DFT results

Compound, Space group, Case, Theory, Remark, Result, lab value
orthorhombic Bi3GaO6, Cmc21, valence-band holes, HSE06 + spin-orbit coupling, -, Seebeck coefficient S at T = 300 K and doping concentration 1e+18 cm⁻³ 675 μV K⁻¹; Seebeck coefficient S at T = 300 K and doping concentration 1e+19 cm⁻³ 477 μV K⁻¹; Seebeck coefficient S at T = 300 K and doping concentration 1e+20 cm⁻³ 288 μV K⁻¹; Seebeck coefficient S at T = 300 K and doping concentration 1e+21 cm⁻³ 134 μV K⁻¹, -
luzonite-type In0.25Ga0.75N, -, N_i defect, r2SCAN with HSE06 band edges, further charges may be stable, zero-phonon line for electron capture in charge state +2 1.44 eV; Franck–Condon relaxation energy on electron trapping by the +2 charge state 0.46 eV; emission peak energy for radiative electron capture in charge state +2 0.98 eV; PL band width W(300 K) for electron capture by the +2 state 0.64 eV, -
trigonal ordered Mg0.5Hg0.5S, P3m1, -, r2SCAN meta-GGA, -, mean linear CTE at 300 K 4.4 10⁻⁶/K; mean coefficient of linear thermal expansion from 300 to 1000 K 5.3 10⁻⁶/K; full-QHA average linear expansion coefficient α at 300 K 4.6 10⁻⁶/K; thermodynamic Gruneisen parameter (300 K) 0.50; isochoric temperature derivative of pressure at 300 K 0.77 MPa/K; ZPE-induced relative change in equilibrium volume 0.51 % of volume, -
monoclinic NbOI3 (niobium(V) oxytriiodide), C2, valence-band holes, r2SCAN + spin-orbit coupling, "The undoped crystal's own electrons and holes change the coefficient by 10 μV/K or more up to 10¹⁹ per cm³ at 900 K, and the second set's often at heavier doping and lower temperature too. Those values hang on the gap, and on giving electrons and holes the same relaxation time. r2SCAN usually makes a gap too narrow. HSE06 gives these bands a gap of 1.42 eV", (PF/τ)_max (300 K) 14 ×10¹⁰ W/(m K² s); (PF/τ)_max (600 K) 22 ×10¹⁰ W/(m K² s); (PF/τ)_max (900 K) 28 ×10¹⁰ W/(m K² s), -
orthorhombic BiInO3 (bismuth indate), Pna21, -, r2SCAN meta-GGA, -, "maximum thickness-shear electromechanical coupling coefficient k² 18.3 %; highest transverse thin-film piezoelectric coefficient e_31,f 1.90 C/m²; max. energy harvesting FoM 15.5 GPa", -
monoclinic Ba4Au2O, P21/m, -, DFT (PBEsol), -, atomic volume 35.1 Å³/atom, -
triclinic C12H22N2O2S2, P-1, -, r2SCAN+rVV10, without LO-TO splitting, ω_max(Γ) 3147 cm⁻¹, -
tetragonal BaSr2AlO4F, I4/mcm, "Mg_Al defect, under the most favorable growth conditions for the defect", r2SCAN with HSE06 band edges, further charges may be stable, defect formation energy at the valence band maximum (q = 0) 1.10 eV; defect formation energy at the valence band maximum (q = -1) 2.44 eV, -
trigonal Ni2Ga2Si, P-3m1, -, r2SCAN meta-GGA, -, (ρλ)_max (worst transport axis) 19.2 ×10⁻¹⁶ Ω m², -
tetragonal Sr4PtAu, P4/mmm, -, r2SCAN meta-GGA, -, N(E_F) 0.62 per eV per atom, -
KIn(SeO3)2, Pnma, -, r2SCAN meta-GGA, -, atomic volume 15.5 Å³/atom, "volume = 15.22 Å³/atom (200 K, diffraction)"
BiGeTe3, P-31m, -, r2SCAN+rVV10, -, "bismuth 6s occupation number per atom 2.0; bismuth 6s band centre (filled states only, valence band top at zero) -10.93 eV; bismuth 6p occupation number per atom 2.6; germanium 4s occupation number per atom 1.4; germanium 4s band centre (filled states only, valence band top at zero) -9.65 eV; germanium 4p occupation number per atom 2.5", -